{"formula": "Sr2Si5N8", "sg": "Pnma", "xc": "an estimate of Ce³⁺'s light (PBEsol ΔSCF and a learned potential's force constants, scaled to measurement)", "est. Ce(III) 5d-to-4f transition energy in emission [eV]": 2.60}
{"formula": "Al₂SrLi₂O₂N₂", "sg": "No. 84", "xc": "an estimate of Ce³⁺'s light (PBEsol ΔSCF and a learned potential's force constants, scaled to measurement)", "est. Ce(III) 5d-to-4f transition energy in emission [eV]": 2.47}
{"formula": "BaCaSiO4", "sg": "Pnma", "xc": "an estimate of Ce³⁺'s light (PBEsol ΔSCF and a learned potential's force constants, scaled to measurement)", "est. Ce(III) 5d-to-4f transition energy in emission [eV]": 2.94}
{"formula": "Sr3Al3TaSi2O14", "sg": "P321", "xc": "an estimate of Ce³⁺'s light (r2SCAN+U ΔSCF and a learned potential's force constants, scaled to measurement)", "est. Ce(III) 5d-to-4f transition energy in emission [eV]": 3.44}